Sc2MgMo in Pmmm; r2SCAN; energy above hull (E_hull): 114 meV atom⁻¹; cohesion energy: 3.76 eV/atom; density of states at the Fermi energy: 1.07 per eV per atom; unrenormalised electronic heat capacity coefficient: 10.04 mJ/(mol K²); density ρ: 4.11 g/cm^3
PdNi3Ca2As4 in P-4m2; r2SCAN; energy above hull (E_hull): 10 meV atom⁻¹; cohesion energy: 4.11 eV/atom; density of states at the Fermi energy: 0.52 per eV per atom; unrenormalised electronic heat capacity coefficient: 12.2 mJ/(mol K²); density ρ: 6.53 g/cm^3
Pt2Ni2Fe3 in C2/m; r2SCAN; energy above hull (E_hull): 69 meV atom⁻¹; cohesion energy: 5.14 eV/atom; density of states at the Fermi energy: 0.63 per eV per atom; unrenormalised electronic heat capacity coefficient: 10.36 mJ/(mol K²); density ρ: 12.59 g/cm^3; ΔHf (incl. SOC): -0.186 eV/atom
jagüéite (Pd3Cu2Se4); r2SCAN; energy above hull (E_hull): 26 meV atom⁻¹; cohesion energy: 3.64 eV/atom; density of states at the Fermi energy: 0.15 per eV per atom; unrenormalised electronic heat capacity coefficient: 3.15 mJ/(mol K²); density ρ: 7.91 g/cm^3; vs expt.: density = 8.02 g/cm³ (jagueite, natural, slightly Ag-bearing, X-ray density)
PtPdV in Imm2; r2SCAN; energy above hull (E_hull): 12 meV atom⁻¹; cohesion energy: 5.30 eV/atom; density of states at the Fermi energy: 0.57 per eV per atom; unrenormalised electronic heat capacity coefficient: 4.02 mJ/(mol K²); density ρ: 13.49 g/cm^3; ΔHf (incl. SOC): -0.478 eV/atom
Ga5Au3Y2 in Cmc2_1; r2SCAN; energy above hull (E_hull): 0.0 meV atom⁻¹; cohesion energy: 3.93 eV/atom; density of states at the Fermi energy: 0.29 per eV per atom; unrenormalised electronic heat capacity coefficient: 6.9 mJ/(mol K²); density ρ: 9.78 g/cm^3; ΔHf (incl. SOC): -0.681 eV/atom
TlOs2O2Cl6 in C2/m; r²SCAN+rVV10; energy above hull (E_hull): 0.0 meV atom⁻¹; cohesion energy: 3.97 eV/atom; density of states at the Fermi energy: 0.38 per eV per atom; unrenormalised electronic heat capacity coefficient: 9.8 mJ/(mol K²); density ρ: 6.09 g/cm^3; ΔHf (incl. SOC): -0.957 eV/atom
Al7La in Fm-3m; r2SCAN; energy above hull (E_hull): 275 meV atom⁻¹; cohesion energy: 3.60 eV/atom; density of states at the Fermi energy: 0.63 per eV per atom; unrenormalised electronic heat capacity coefficient: 11.76 mJ/(mol K²); density ρ: 3.54 g/cm^3
Ir4Co5 in I4/mmm; r2SCAN; energy above hull (E_hull): 71 meV atom⁻¹; cohesion energy: 5.72 eV/atom; density of states at the Fermi energy: 1.08 per eV per atom; unrenormalised electronic heat capacity coefficient: 22.95 mJ/(mol K²); density ρ: 15.6 g/cm^3; ΔHf (incl. SOC): 0.064 eV/atom
Ga2U in P6/mmm; r2SCAN; energy above hull (E_hull): 0.0 meV atom⁻¹; cohesion energy: 4.10 eV/atom; density of states at the Fermi energy: 0.64 per eV per atom; unrenormalised electronic heat capacity coefficient: 4.50 mJ/(mol K²); density ρ: 9.82 g/cm^3; ΔHf (incl. SOC): -0.383 eV/atom; vs expt.: Sommerfeld coefficient = 11.01 mJ/(mol K²), density = 10.3 g/cm³ (AlB2 type, 298 K, X-ray density, X-ray diffraction), formation enthalpy = -121.2 kJ/mol (298.15 K, liquid gallium solution calorimetry)
Co2SrSi in P6_3/mmc; r2SCAN; energy above hull (E_hull): 32 meV atom⁻¹; cohesion energy: 4.26 eV/atom; density of states at the Fermi energy: 0.23 per eV per atom; unrenormalised electronic heat capacity coefficient: 2.12 mJ/(mol K²); density ρ: 4.99 g/cm^3
Mn5Nb4Hf in P4/mmm; r2SCAN; energy above hull (E_hull): 94 meV atom⁻¹; cohesion energy: 4.81 eV/atom; density of states at the Fermi energy: 0.33 per eV per atom; unrenormalised electronic heat capacity coefficient: 7.7 mJ/(mol K²); density ρ: 9.48 g/cm^3; ΔHf (incl. SOC): 0.008 eV/atom
Sn3Co in P2_1/m; r2SCAN; energy above hull (E_hull): 139 meV atom⁻¹; cohesion energy: 3.49 eV/atom; density of states at the Fermi energy: 0.36 per eV per atom; unrenormalised electronic heat capacity coefficient: 3.36 mJ/(mol K²); density ρ: 7.83 g/cm^3; ΔHf (incl. SOC): 0.142 eV/atom
Zn3NiZr2 in P6_3/mmc; r2SCAN; energy above hull (E_hull): 59 meV atom⁻¹; cohesion energy: 3.76 eV/atom; density of states at the Fermi energy: 0.76 per eV per atom; unrenormalised electronic heat capacity coefficient: 10.80 mJ/(mol K²); density ρ: 7.65 g/cm^3
Al2RuSc3 in P4/mmm; r2SCAN; energy above hull (E_hull): 0.0 meV atom⁻¹; cohesion energy: 4.85 eV/atom; density of states at the Fermi energy: 0.32 per eV per atom; unrenormalised electronic heat capacity coefficient: 4.44 mJ/(mol K²); density ρ: 4.39 g/cm^3
GaRuFeV in F-43m; r2SCAN; energy above hull (E_hull): 57 meV atom⁻¹; cohesion energy: 4.93 eV/atom; density of states at the Fermi energy: 0.08 per eV per atom; unrenormalised electronic heat capacity coefficient: 0.80 mJ/(mol K²); density ρ: 9.20 g/cm^3